We ran r2SCAN+U on triclinic Mg7NiSi4O16 [P-1] and found that its me* is 43.00 m0. When monoclinic NaTl2PaSe4 [P2/m] is calculated with r2SCAN+rVV10, the atomic volume is 29 A^3/atom. When Zn substituting for Al in tetragonal Fe7Al [I4/mmm] (site fraction 1/4) is calculated with PBEsol, the ΔE_sub is 1.1 eV. We ran r²SCAN on tetragonal Ba2Zn5In3 [P-4m2] and found that its total magnetic moment per atom is 0.1 Bohr magnetons per atom. When CdZrSeO6 [P312] is calculated with HSE06 (remark: without LO-TO splitting), the highest Γ-point phonon frequency is 718 cm-1. We ran r²SCAN on a random solid solution of Sr(RuxSb1−x)2O6 (x = 0.75) [P-31m] and found that its mean separation between nearest-neighbor ruthenium and oxygen atoms is 1.95 angstrom and its mean separation between nearest-neighbor antimony and oxygen atoms is 1.99 angstrom. When TiMnSn [P63/mmc] is calculated with r²SCAN, the saturation magnetisation μ_0M_s is 0.46 T and the spin polarization P at the Fermi energy is -21 %. When orthorhombic Y3AlC3 [Pmma] is calculated with r2SCAN+rVV10, the E_exfol is 237.1 meV/Å^2, the exfoliation energy is 425 meV atom⁻¹, the single-layer electronic density of states at the Fermi energy is 0.55 per eV per atom, the single-layer work function Φ is 4.65 eV and the M_tot (monolayer) is 0.81 μB per formula unit. We ran r²SCAN on monoclinic CaTeO4 (calcium tellurate) [P2/c] and found that its EFG Vzz (Ca) is -2.96 ×10²¹ V/m², its η of the EFG at Ca is 0.77, its magnitude of e²qQ/h at the Ca site is 2.92 MHz, its highest ν_NQR(Ca) is 0.587 MHz, its EFG Vzz (Te) is 13.1 ×10²¹ V/m² and its η of the EFG at Te is 0.86. We ran r2SCAN+rVV10 on rhombohedral SbInPAs [R3m] (at 4 GPa) and found that its volume change is -9.908 %. When hexagonal Hf3Zr3PtBi2 [P-62m] is calculated with r²SCAN, the interband contribution to ε2 at 0.5 eV is 38, the interband contribution to ε2 at 0.75 eV is 31, the interband contribution to ε2 at 1 eV is 27, the interband contribution to ε2 at 1.25 eV is 29, the interband contribution to ε2 at 1.5 eV is 30 and the interband contribution to ε2 at 2 eV is 21. We ran r2SCAN+rVV10 on Ag9O2F14 [P1] and found that its average Bader volume of Ag is 15.4 Å³, its average Bader volume of O is 11.6 Å³ and its average Bader volume of F is 12.9 Å³. We ran r2SCAN+rVV10 on trigonal InGaPSb(11-20) surface [P3m1] (8.4-Å-thick slab) and found that its calculated minimum direct energy gap is 1.271 eV. We ran r²SCAN on Pd6AgAu5 [Cmmm] and found that its unscreened free-carrier plasma energy ħω_p is 5.61 eV, its minimum unscreened plasma energy over polarizations is 5.51 eV, its plasmonic figure of merit −ε′/ε″ at 633 nm is 0.60, its fraction of incident sunlight absorbed by an opaque specimen is 34 %, its light transmittance τv of a 10 nm layer is 30 % and its width of the hyperbolic region is 0.00 eV. When cubic Ta2Ni21B6 [Fm-3m] is calculated with r²SCAN, the highest lattice vibrational frequency is 583 cm-1, the arithmetic mean of the phonon frequencies is 273 cm-1, the equivalent Debye temperature for the first phonon frequency moment is 524 K, the maximum phonon gap is 136 cm-1, the energy of zero-point lattice vibrations is 50.8 meV atom⁻¹ and the cv at 298 K is 0.370 J/(g K). We ran r²SCAN on monoclinic Np(PO4)F [P21/c] and found that its total magnetic moment per atom is 0.0 Bohr magnetons per atom. When GaY3N4 [C2/m] is calculated with HSE06, the calculated band gap is 1.8 eV. We ran r2SCAN with HSE06 band edges on F vacancy in Rb2NaAl6F21 [C2] (site 4c at 0.14 0.72 0.12) (remark: By its imaginary polar vibration the perfect crystal would distort at 0 K, and these numbers are for the undistorted form) and found that its donor level (+/0) above Ev is 7.28 eV, its donor level (+/0) below Ec is 2.28 eV, its acceptor level (0/-) above Ev is 8.39 eV and its acceptor level (0/-) below Ec is 1.18 eV. When MgO(100) grown on cubic C(111) is calculated with r2SCAN+rVV10, the shortest distance across the interface is 1.48 angstrom. We ran r²SCAN on hexagonal Na6WP4 [P63mc] and found that its single-crystal elastic constant C11 is 56.2 GPa, its single-crystal elastic constant C12 is 23.3 GPa, its single-crystal elastic constant C13 is 19.9 GPa, its single-crystal elastic constant C33 is 50.1 GPa and its single-crystal elastic constant C44 is 17.2 GPa. We ran r2SCAN+rVV10 on tetragonal TaTe4 (tantalum tetratelluride) [P4/nbm] and found that its atomic volume is 29 A^3/atom. Measurements on TaTe4 (P4cc) find a volume of 28.89 Å³/atom (diffraction). When LaZn2Ge2 [C2/m] is calculated with HSE06, the DOS within ~0.2 eV of EF is 0.311 states/eV per atom. We ran r²SCAN on monoclinic SrCu3Ge2 [C2/m] and found that its interband contribution to ε2 at 0.5 eV is 57, its interband contribution to ε2 at 0.75 eV is 29, its interband contribution to ε2 at 1 eV is 21, its interband contribution to ε2 at 1.25 eV is 18, its interband contribution to ε2 at 1.5 eV is 18 and its interband contribution to ε2 at 2 eV is 14. We ran r2SCAN+D3(BJ) on trigonal Zr2TiVS8 [P-3m1] (at 2 GPa) and found that its lattice parameter along the a axis is 3.493 angstrom, its lattice constant c is 22.16 angstrom, its mass density is 3.814 g/cm^3, its average nearest-neighbor distance ⟨dNN⟩ is 2.470 angstrom, its shortest bond length from S to its first coordination sphere is 2.405 angstrom and its longest S–X distance (X = first-shell neighbor) is 2.522 angstrom. When triclinic Eu3AuO6 [P-1] is calculated with PBEsol+U, the static dielectric constant ε0 is 17. We ran r²SCAN on MoPb on amorphous Al2O3 (remark: a learned potential made the glass) and found that its vacuum work function of the separated metal slab is 4.03 eV and its W_sep (unrelaxed) is 0.273 J m⁻². When orthorhombic Er3O2F5 [Pnma] (T = 600 K) is calculated with r²SCAN, the median free path ℓ of the phonons that carry heat is 7.1 nm, the median group velocity of heat-carrying phonons is 2.3 km s⁻¹ and the median τ of heat-carrying phonons is 2.9 ps. We ran PBEsol on orthorhombic RuRhAs2 [Pmn21] and found that its bulk modulus B is 195 GPa. When monoclinic Rh4Ge3Sb [Pm] is calculated with r²SCAN, the bulk modulus B is 166 GPa. We ran r²SCAN on rhombohedral FrIF2 [R-3m] and found that its me* is 0.86 m0. We ran G0W0 from PBE on antifluorite dipotassium telluride (structure relaxed with r2SCAN+rVV10) and found that its calculated band gap is 3.8 eV. We ran DD-r2SCANH on tetragonal CS2 (carbon bisulfide) [P42/mnm] (at 2 GPa) and found that its calculated band gap is 3.9 eV.